Calculated properties

crystal  symmetry  system  measured  theory  result
inverse perovskite Ba3SiO  -  temperature: 300  thermal conductivity = 1 W/(m K) (polycrystal, 87% dense, 300 K, less the electrons' part, laser flash)  Boltzmann equation in r2SCAN+rVV10  lattice thermal conductivity (κxx + κyy + κzz)/3 at 300 K (r2SCAN, BTE) 1.47 W m-1 K-1; κ_lat along the lowest-conductivity axis (T = 300 K, BTE, r²SCAN) 1.42 W m-1 K-1; ratio of κL in the most conductive direction to that in the least conductive at 300 K (Boltzmann transport, r²SCAN) 1.08
marcasite iron disulphide  -  -  FeS2 (pyrite, Pa-3): thermal conductivity = 38.9 W/(m K) (single crystal, 295 K)  Boltzmann equation in r2SCAN  lattice thermal conductivity (κxx + κyy + κzz)/3 at 300 K (r2SCAN, BTE) 58.50 W m-1 K-1; lattice contribution to the thermal conductivity κ_lat (300 K, 50 nm grains, r2SCAN) 26.2 W m-1 K-1
trigonal PdHfSe2S2  P-3m1  temperature: 300  -  Boltzmann equation in r2SCAN+rVV10  lattice thermal conductivity (κxx + κyy + κzz)/3 at 300 K (r2SCAN, BTE) 19.99 W m-1 K-1; κ_lat along the lowest-conductivity axis (T = 300 K, BTE, r²SCAN) 1.45 W m-1 K-1; fraction of the phonon thermal conductivity carried by interband tunneling at 300 K (r2SCAN BTE) 0.0 %
Tb4MgO4Cl6  P-3m1  temperature: 300  -  Boltzmann equation in r2SCAN+rVV10  lattice thermal conductivity (κxx + κyy + κzz)/3 at 300 K (r2SCAN, BTE) 10.24 W m-1 K-1; κ_lat along the lowest-conductivity axis (T = 300 K, BTE, r²SCAN) 0.67 W m-1 K-1; ratio of κL in the most conductive direction to that in the least conductive at 300 K (Boltzmann transport, r²SCAN) 22.43; average relative linewidth ⟨Γ/ω⟩ at 300 K from the r2SCAN phonon Boltzmann equation 1.6 %; fraction of the phonon thermal conductivity carried by interband tunneling at 300 K (r2SCAN BTE) 1 %
tetragonal LaThN2I  I4mm  temperature: 300  -  Boltzmann equation in r2SCAN+rVV10  lattice thermal conductivity (κxx + κyy + κzz)/3 at 300 K (r2SCAN, BTE) 6.55 W m-1 K-1
orthorhombic Ba3MoO3N2  Fmm2  temperature: 300  -  Boltzmann equation in r2SCAN+rVV10  lattice thermal conductivity (κxx + κyy + κzz)/3 at 300 K (r2SCAN, BTE) 1.23 W m-1 K-1
rhombohedral KSb(PO4)2  R-3  temperature: 300  -  Boltzmann equation in r2SCAN  lattice thermal conductivity (κxx + κyy + κzz)/3 at 300 K (r2SCAN, BTE) 2.22 W m-1 K-1; lattice thermal conductivity along the least conductive direction at 300 K (r2SCAN) 0.94 W m-1 K-1; κL,max/κL,min (r2SCAN, 300 K) 3.0; mode-averaged phonon linewidth normalized by frequency at 300 K with the r2SCAN meta-GGA 3.5 %; fraction of the phonon thermal conductivity carried by interband tunneling at 300 K (r2SCAN BTE) 11 %
rhombohedral LuBiTe3  R3m  -  -  Boltzmann equation in r2SCAN+D4  lattice thermal conductivity (κxx + κyy + κzz)/3 at 300 K (r2SCAN, BTE) 2.11 W m-1 K-1